Formula  Space group  System  Functional  Remark  Result  measured
barium magnesium cadmium arsenide Ba3Mg4Cd2As6  P31m, trigonal  temperature: 300, bands: hse06, carriers: electrons, doping: 19  strained cells' levels (r²SCAN, without spin-orbit coupling)  -  deformation potential constant E1 for electrons 2.3 eV  -
copper manganese telluride CuMn2Te4  Fd-3m, cubic  -  DFT-r2SCAN  -  theoretical density 6.29 g/cc; E_compound − E_competing phases -18 meV per atom; cohesive energy 3.16 eV atom⁻¹; DOS(EF) 0.40 per eV per atom  -
zirconium tin selenide ZrSnSe4  C2/m, monoclinic  sheet, N = 4 layers  PBE+D3(BJ)  -  cleaving energy 0.42 J/m2  -
half-Heusler CoGeNb  -  -  DFT-r2SCAN  -  theoretical density 8.18 g/cc; cohesive energy 5.52 eV atom⁻¹  -
strontium nickel oxide Sr2Ni2O5  Ima2, orthorhombic  -  DFT-r2SCAN  the magnetic order is undecided  net spin moment 0.17 μ_B/atom  -
Co6Ge5SiZr  P6mm, hexagonal  pressurized to 10 GPa  WC  -  electronic DOS in a window of about ±0.4 eV centered on the Fermi energy 0.642 states/eV per atom  -
barium bismuth indium sulfide Ba2BiInS5  Cmc21, orthorhombic  -  DFT-PBE  -  theoretical density 4.98 g/cc; E_compound − E_competing phases -14 meV per atom; cohesive energy 3.93 eV atom⁻¹  density = 5.118 g/cm³ (single crystal, 293 K, X-ray density, single-crystal X-ray diffraction)
BaTiB2O6  Pmn21  -  DFT-r2SCAN  -  average volume per atom 12.7 A^3/atom  BaTiB2O6 (R-3): volume = 11.92 Å³/atom (diffraction)
potassium calcium beryllium arsenide KCaBe4As4  Cmmm, orthorhombic  -  DFT-r2SCAN  -  theoretical density 3.80 g/cc; E_compound − E_competing phases 55 meV per atom; cohesive energy 3.50 eV atom⁻¹; DOS(EF) 0.18 per eV per atom  -
alpha′-Ag3In  Pm-3m, cubic  -  DFT-PBEsol  -  λep 0.299; electron mean free path λ (300 K) 18.68 nm  -
Ca3F3N  Pm-3m, cubic  -  DFT-HSE06  -  calculated min. direct gap 3.37 eV  -
AgHgSbI6  R3  -  r²SCAN+rVV10  -  average volume per atom 36.4 A^3/atom  -